{"compound": "Mg7In5", "space_group": "C2/m", "method": "r²SCAN", "compression modulus [GPa]": 44}
{"compound": "sulvanite-type Cu3TaS4", "space_group": "P-43m", "method": "HSE06", "computed Eg^dir [eV]": 3.44, "computed band gap with SOC [eV]": 2.89, "measured": "band gap = 2.75 eV (powder, optical measurement)"}
{"compound": "Ca4Mg3Au", "space_group": "P4/mmm", "method": "r²SCAN", "remark": "metallic, and in good metals electrons carry most of the heat", "bulk/shear modulus ratio": 2.08, "speed of sound (longitudinal) [km s⁻¹]": 4.04, "transverse acoustic velocity [km s⁻¹]": 2.19, "average sound speed v_avg [km s⁻¹]": 2.44, "TD [K]": 237, "lower limit of lattice thermal conductivity [W/(m·K)]": 0.50}
{"compound": "Sn3Ge2S10", "space_group": "P-3m1", "method": "rVV10", "lowest q = 0 optical phonon frequency ν_opt (minus sign if imaginary) [cm⁻¹]": 16.54}
{"compound": "PtAu2Zn", "space_group": "P4/mmm", "system": "indium replacing gold, 1/16 substitution", "method": "AM05", "remark": "doubtful: it includes the strain energy of another functional's geometry", "substitutional energy [eV]": -0.32}
{"compound": "YMg4Ir", "space_group": "Pmma", "method": "r²SCAN", "L*": 80, "CIELAB a*": 3, "b* coordinate in CIELAB colour space": 7, "C*": 8}
{"compound": "Ga3NAs2", "space_group": "P3m1", "method": "PBEsol", "N(E) within ~0.2 eV of EF [states/eV per atom]": 0.100}
{"compound": "Li3Ni2RuO6", "space_group": "C2/m", "method": "r2SCAN+U", "me* [m_0]": 1.70}